Calculated properties

Compound, Space group, Theory, Result, measured
HgSnF₆, "P1̄, no. 2", r2SCAN meta-GGA, shear modulus 15 GPa; Young's modulus 42 GPa, -
lanthanum disulfide, "Pnma, no. 62", r2SCAN meta-GGA, shear modulus 40.7 GPa; Young's modulus 103 GPa; Poisson ratio 0.26; density 4.82 g/cm³; hydrostatic bulk modulus 70.9 GPa; universal anisotropy index 0.14, LaS2 (tetragonal): density = 4.9 g/cm³
Ca₃Ni₆Si₂, "Im3̄m, no. 229", r2SCAN meta-GGA, shear modulus 59.5 GPa; Young's modulus 150 GPa; Poisson ratio 0.26; density 5.21 g/cm³; hydrostatic bulk modulus 105 GPa; universal anisotropy index 0.22, -
LaPd2Zn, R-3m, r2SCAN meta-GGA, shear modulus 29.0 GPa; Young's modulus 78.3 GPa; Poisson ratio 0.35; density 8.45 g/cm³; hydrostatic bulk modulus 87.4 GPa; universal anisotropy index 0.17, -
La₂Th₃, "I4/mmm, no. 139", r²SCAN+rVV10, shear modulus 28.5 GPa; Young's modulus 69 GPa, -
LaRu₂B₂, "Fddd, no. 70", r2SCAN meta-GGA, shear modulus 59 GPa; Young's modulus 159 GPa, -
La₃Pd₇Ge₄, "C2/m, no. 12", r2SCAN meta-GGA, shear modulus 40 GPa; Young's modulus 107 GPa, -
Sr₂PdZrO₆, "P2₁/c, no. 14", r2SCAN meta-GGA, shear modulus 82.7 GPa; Young's modulus 213 GPa; Poisson ratio 0.29; density 6.02 g/cm³; hydrostatic bulk modulus 170 GPa; universal anisotropy index 0.22, -
ScHfC, Pmmn, r2SCAN meta-GGA, shear modulus 78.4 GPa; Young's modulus 192 GPa; Poisson ratio 0.23; density 7.71 g/cm³; hydrostatic bulk modulus 113 GPa; universal anisotropy index 1.2, -
NaFeCuAsTe, "P3m1, no. 156", r2SCAN meta-GGA, shear modulus 21 GPa; Young's modulus 53 GPa, -
Y2Ni4RuGe3, P-4m2, r2SCAN meta-GGA, shear modulus 52.9 GPa; Young's modulus 141 GPa; Poisson ratio 0.33; density 7.70 g/cm³; hydrostatic bulk modulus 141 GPa; universal anisotropy index 0.31, -
sodium aluminum hydride, "I4₁/a, no. 88", r2SCAN meta-GGA, shear modulus 14.7 GPa; Young's modulus 35.6 GPa; Poisson ratio 0.21; density 1.32 g/cm³; hydrostatic bulk modulus 20.4 GPa; universal anisotropy index 0.20, density = 1.24 g/cm³ (298 K)
Ba₂Cu₄BiSb₃, "P4̄m2, no. 115", r2SCAN meta-GGA, shear modulus 28.5 GPa; Young's modulus 74.0 GPa; Poisson ratio 0.30; density 7.60 g/cm³; hydrostatic bulk modulus 61.7 GPa; universal anisotropy index 0.24, -
Mg₃Zr₂In₃, "Pmmm, no. 47", r2SCAN meta-GGA, shear modulus 53.8 GPa; Young's modulus 130 GPa; Poisson ratio 0.21; density 5.82 g/cm³; hydrostatic bulk modulus 75.5 GPa; universal anisotropy index 0.11, -
ZrAu2Al2, P4/nmm, r2SCAN meta-GGA, shear modulus 38.5 GPa; Young's modulus 106 GPa; Poisson ratio 0.37; density 9.87 g/cm³; hydrostatic bulk modulus 136 GPa; universal anisotropy index 0.77, -
V₂RuSi, "Ama2, no. 40", r2SCAN meta-GGA, shear modulus 136 GPa; Young's modulus 345 GPa; Poisson ratio 0.27; density 7.53 g/cm³; hydrostatic bulk modulus 246 GPa; universal anisotropy index 0.07, -
Ba₃Ga₂SnGe, "Imm2, no. 44", r2SCAN meta-GGA, shear modulus 23.2 GPa; Young's modulus 56.9 GPa; Poisson ratio 0.23; density 5.31 g/cm³; hydrostatic bulk modulus 34.8 GPa; universal anisotropy index 0.36, -
Mn₂NiPt₆, "Fmmm, no. 69", r2SCAN meta-GGA, shear modulus 87.9 GPa; Young's modulus 232 GPa; Poisson ratio 0.32; density 17.1 g/cm³; hydrostatic bulk modulus 216 GPa; universal anisotropy index 0.60, -
beta-tungsten, -, r2SCAN meta-GGA, shear modulus 145 GPa; Young's modulus 377 GPa, "W (Im-3m): shear modulus = 162.4 GPa (polycrystal, ultrasonic interferometry with X-ray diffraction); W (bcc, Im-3m): Young's modulus = 410 GPa"
2H-molybdenum disulphide, "P6₃/mmc, no. 194", r²SCAN+rVV10, shear modulus 39.5 GPa; Young's modulus 96.5 GPa; Poisson ratio 0.22; density 4.90 g/cm³; hydrostatic bulk modulus 40.3 GPa; universal anisotropy index 5.5, "Young's modulus = 200 GPa (bulk, approximate), density = 5.06 g/cm³ (molybdenite), bulk modulus = 53.4 GPa"
Sr2MgZrS5, Cmc21, r2SCAN meta-GGA, shear modulus 25.2 GPa; Young's modulus 62.1 GPa; Poisson ratio 0.23; density 3.51 g/cm³; hydrostatic bulk modulus 37.0 GPa; universal anisotropy index 0.73, -
La₂(CN₂)₃, "R3̄c, no. 167", r2SCAN meta-GGA, shear modulus 13 GPa; Young's modulus 37 GPa, -
K₂CdGeS₄, "I4̄2m, no. 121", r²SCAN+rVV10, shear modulus 17 GPa; Young's modulus 43 GPa, -
Ca₃YPt₄, "I4/mmm, no. 139", r2SCAN meta-GGA, shear modulus 35.3 GPa; Young's modulus 92.9 GPa; Poisson ratio 0.32; density 9.83 g/cm³; hydrostatic bulk modulus 84.6 GPa; universal anisotropy index 0.02, -
Ta2Cr3Al, R-3m, r2SCAN meta-GGA, shear modulus 104 GPa; Young's modulus 270 GPa, -
LaIrPtGa₂, "P4/nmm, no. 129", r2SCAN meta-GGA, shear modulus 39.8 GPa; Young's modulus 109 GPa; Poisson ratio 0.37; density 11.5 g/cm³; hydrostatic bulk modulus 136 GPa; universal anisotropy index 0.03, -
Ru4ZnAl2Sn, P4/mmm, r²SCAN+rVV10, shear modulus 106 GPa; Young's modulus 273 GPa, -
C₂₀H₁₆MnN₆O₁₀, "P1̄, no. 2", r²SCAN+rVV10, shear modulus 9.2 GPa; Young's modulus 23.9 GPa; Poisson ratio 0.30; density 1.87 g/cm³; hydrostatic bulk modulus 16.1 GPa; universal anisotropy index 11, -
Nb₂CP, "P6₃/mmc, no. 194", DFT (PBEsol), shear modulus 152 GPa; Young's modulus 378 GPa, -
Sr2RhIrAl4, Amm2, r2SCAN meta-GGA, shear modulus 37.7 GPa; Young's modulus 94.2 GPa; Poisson ratio 0.25; density 5.42 g/cm³; hydrostatic bulk modulus 59.8 GPa; universal anisotropy index 0.92, -
Nd2Fe15Co2, R-3m, r2SCAN meta-GGA, shear modulus 58 GPa; Young's modulus 152 GPa, -
La₂FeCo₃Si₄, "P4̄m2, no. 115", r2SCAN meta-GGA, shear modulus 74.1 GPa; Young's modulus 180 GPa; Poisson ratio 0.22; density 6.30 g/cm³; hydrostatic bulk modulus 104 GPa; universal anisotropy index 0.64, -